compound	space group	system	theory	remark	result	experiment
YIr2Ga5	Immm	-	r2SCAN	-	Y 4d PDOS per atom integrated over occupied states 1.9; occupied Y 4d band center relative to the Fermi level -2.76 eV; Ir 5d PDOS per atom integrated over occupied states 8.1; occupied Ir 5d band center relative to the Fermi level -3.07 eV; Ga 4s PDOS per atom integrated over occupied states 1.0; occupied Ga 4s band center relative to the Fermi level -7.00 eV	-
Al₂Ir₂NiMnV₂	No. 115	-	r2SCAN	-	total magnetic moment per atom 0.0 Bohr magnetons per atom	-
zinc blende MgTe	-	-	HSE06	-	calculated minimum direct band gap 3.33 eV	band gap = 3.5 eV (quoted in the Experimental column of Table 1)
ordered W₀.₈₇₅Mo₀.₁₂₅Se₂	No. 187	-	r2SCAN+rVV10	-	root-mean-square displacement of W along one axis at 298 K 0.066 Å; root-mean-square displacement of Mo along one axis at 298 K 0.066 Å; root-mean-square displacement of Se along one axis at 298 K 0.074 Å	-
Y2CrNiSi2C	Cm	-	r2SCAN	-	Y-4d N(E_F) per eV per Y atom 0.52; Cr-3d N(E_F) per eV per Cr atom 0.87; Ni-3d N(E_F) per eV per Ni atom 0.44; Si-3p N(E_F) per eV per Si atom 0.21; C-2p N(E_F) per eV per C atom 0.13	-
LaH₆P₃O₆	No. 2	(1 0 1) surface, top layer H (out of H₂O), then PO, H, H, H, HO (out of H₂O) and PO	r2SCAN	-	calculated surface bandgap E_g 5.53 eV	-
TiIr	Pm-3m	at 12 GPa	r2SCAN+rVV10	-	density of states N(E) averaged over approximately E_F ± 0.2 eV 1.639 states/eV per atom	-
P63/mmc Be(10-10) on F-43m ZnS(110)	-	-	r2SCAN+rVV10	this method failed a lab check: work of separation	W_sep 0.926 J/m^2	-
In₂CeLiCl₆	No. 12	-	r2SCAN+U	-	volume 28 Å^3/atom	-
CdCu₂GeSe₃S	No. 8	Mg_Cu center	HSE06	-	E(+1/0) - E_VBM 1.01 eV; E_CBM - E(+1/0) 0.01 eV	-
Sn₂TlCsCl₆	No. 15	-	r2SCAN+rVV10	-	distance to the convex hull 36 meV/atom; atomization energy per atom 3.24 eV atom⁻¹; crystal density 4.02 g/cm3; ΔH_f (incl. SOC) -1.422 eV atom⁻¹	-
Al₂GaRh	No. 63	-	r2SCAN	-	Rh 4d PDOS per atom integrated over occupied states 8.5; occupied Rh 4d band center relative to the Fermi level -3.28 eV; Ga 4s PDOS per atom integrated over occupied states 1.1; occupied Ga 4s band center relative to the Fermi level -6.43 eV; Ga 4p PDOS per atom integrated over occupied states 2.0; occupied Ga 4p band center relative to the Fermi level -4.35 eV	-